* intermetallic Ta₃V₄ [I4/mmm]: PET-OMat-S (machine-learned potential) mean atomic volume 15.6 Å3/atom
* Rb₃HClF [P2₁/m]: r²SCAN+rVV10 mean atomic volume 28.1 Å3/atom
* D022 VAl₃ [I4/mmm]: HISS mean atomic volume 14.2 Å3/atom
* Sr2V0.733Rh0.267O4 [I4/mmm], random alloy: r²SCAN+U mean atomic volume 13.3 Å3/atom
* gallium bismuth arsenide Ga₂BiAs [P-4m2]: PBEsol mean atomic volume 27.0 Å3/atom
* Ta₂MoGe₂Si₄ [C222]: PET-OMat-S (machine-learned potential) mean atomic volume 14.9 Å3/atom
* Mg₂Hg₄Se₅Te [P3m1]: r²SCAN mean atomic volume 29.5 Å3/atom
* TaNb4VC3 [Cm]: SevenNet-0 (machine-learned potential) mean atomic volume 13.9 Å3/atom
* Mg2Ni7 [C2/m]: PBEsol mean atomic volume 12.0 Å3/atom
* tantalum vanadium silicide Ta₂V₃Si [P6₃/mmc]: r²SCAN mean atomic volume 14.6 Å3/atom
* radium manganese phosphide RaMn₂P₂ [I4/mmm]: r²SCAN mean atomic volume 22.2 Å3/atom
* FeB-type HfSi [Pnma]: PBEsol mean atomic volume 16.7 Å3/atom; vs expt.: volume 16.97 Å³/atom (diffraction)